DFT results

## CaS (P63/mmc)
r2SCAN results
bulk modulus K: 60 GPa
expt.: CaS (Fm-3m): bulk modulus = 64 GPa

## 4H-SiC (P63mc), B on Si's site next to N on C's site
HSE06 results
remark: shallow levels aren't counted
q (only stable state): 0 e

## Mn2CrSbO6 (P21/c)
PBEsol+DMFT at 600 K with no U on the anions results
photon energy at which an insulator's DMFT absorption coefficient reaches 5 μm⁻¹: 2.4 eV
α(633 nm) from DMFT: 1.1 per μm
DMFT reflectance at 633 nm: 17 %
paramagnetic band gap in the DMFT optical calculation: 1.8 eV
DMFT-calculated solar absorptivity of the insulator at a film thickness of 200 nm: 25 %

## Pt4Mg7Sr3 (C2/m)
r2SCAN results
DOS at EF with SOC: 0.43 per eV per atom

## Mo2Sb2O11 (R-3m)
r2SCAN+rVV10 results
average Bader volume of Mo: 10.9 Å3
average Bader volume of Sb: 8.4 Å3
average Bader volume of O: 16.6 Å3

## quadruple perovskite Ru4Cu3NaO12
r2SCAN+U results
cell volume per atom: 10.1 Å³/atom
expt.: volume = 10.16 Å³/atom (diffraction)

## CuAl2(110)/cubic HfO2(111) junction
r2SCAN+rVV10 results
remark: this method failed a lab check: work of separation
work of separation (WoS): 0.88 J/m^2

## SnNi6Zr (P4/mmm)
r2SCAN results
electronic density of states at the Fermi level N(EF): 0.24 per eV per atom

## Hf3Ba4O10 (I4/mmm), N(O) defect, 4c site (0, 0.5, 0), most favorable growth conditions for this defect
r2SCAN with HSE06 band edges results
formation energy (EF = Eg/2): 1.23 eV

## cubic Laves phase Cr2Nb, at 3 GPa
PBEsol results
cell volume per atom: 13.3 Å³/atom
expt.: Cr2Nb (Fd-3m) at ambient pressure: volume = 14.13 Å³/atom (diffraction)

## cerium iodosulfide (Pbca)
r2SCAN+rVV10 results
principal EFG component Vzz at the S site: -1.16 ×10²¹ V/m²
asymmetry parameter of the electric field gradient at S: 0.98
S NQCC (absolute value): 1.95 MHz
highest pure quadrupole resonance frequency of sulfur: 1.12 MHz
principal EFG component Vzz at the I site: -14.3 ×10²¹ V/m²
asymmetry parameter of the electric field gradient at I: 0.84

## rubidium manganese tribromide (P63cm)
r2SCAN+U+rVV10 results
spontaneous electric polarisation (Ps): 0.6 μC/cm²
ferroelectric switching barrier (upper bound): 0.1 meV/atom
polar well depth ΔE per atom (upper bound): 0.1 meV/atom
nonpolar reference energy per atom above the polar state: 0.1 meV/atom

## ordered LiBa0.5Ca0.5As (P-3m1)
r2SCAN + spin-orbit coupling results
SO split-off energy: 0.28 eV
valence-band spin splitting: 0.00 meV
linear spin-splitting coefficient for holes: 0.00 eV Å
CB spin splitting: 0.00 meV
spin-splitting coefficient αCB: 0.00 eV Å

## α-lanthanum metaborate, O(i) defect
r2SCAN with HSE06 band edges results
remark: further charges may be stable
number of unpaired electrons in the 0 charge state: 0.00
number of unpaired electrons in the -1 charge state: 1
number of unpaired electrons in the -2 charge state: 0.00

## niobium gallium carbide MAX phase, Zn(Ga) defect, 1 of 8 replaced
TM results
remark: doubtful: it includes the strain energy of another functional's geometry
substitutional energy: 0.76 eV

## CuMg2Ge2 (C2/m)
r2SCAN results
stiffness coefficient c46: 13.1 GPa

## In2O3 (P63/mmc)
HSE06 results
lattice parameter a: 3.506 Å
lattice constant c: 12.54 Å
ρ: 6.907 g/cc
mean NN distance: 2.123 Å
d_min(In–first shell): 2.024 Å
distance from indium to the furthest atom in its first coordination sphere: 2.247 Å
expt.: In2O3 (bixbyite, Ia-3): density = 7.12 g/cm³ (theoretical density from X-ray cell)

## SnZnPt6 (P4/mmm)
r2SCAN results
Drude plasma energy ħΩ_p: 4.21 eV
root-mean-square Fermi velocity: 3.76 ×10⁵ m/s
product of electrical resistivity ρ and carrier mean free path λ: 11.1 ×10⁻¹⁶ Ω m²
lowest free-carrier plasma energy: 4.19 eV
maximum plasma frequency: 4.22 eV
ρλ product along the best axis: 11.0 ×10⁻¹⁶ Ω m²

## Mo2TiN4 (Pnnm)
BEEF-vdW results
cell volume per atom: 10.6 Å³/atom

## TlFeS2 (C2/m)
r2SCAN results
electron effective mass: 3.60 m0

## Ni3PdCo2As3 (Amm2)
TM results
formation enthalpy: -0.30 eV per atom

## Tc2NbTi (Fm-3m), (211) face
r2SCAN results
surface energy σ: 3.01 J/m^2

## Fe2Pd8Al (C2/m)
r2SCAN results
mean net atomic charge of Fe from Bader analysis: 0.80 e
mean net atomic charge of Pd from Bader analysis: -0.42 e
mean net atomic charge of Al from Bader analysis: 1.77 e

## Ni3MnZrSc (R3m)
r2SCAN results
interband imaginary permittivity ε″ at 0.5 eV: 54
interband imaginary permittivity ε″ at 0.75 eV: 61
interband imaginary permittivity ε″ at 1 eV: 44
interband imaginary permittivity ε″ at 1.25 eV: 36
interband imaginary permittivity ε″ at 1.5 eV: 38
interband imaginary permittivity ε″ at 2 eV: 22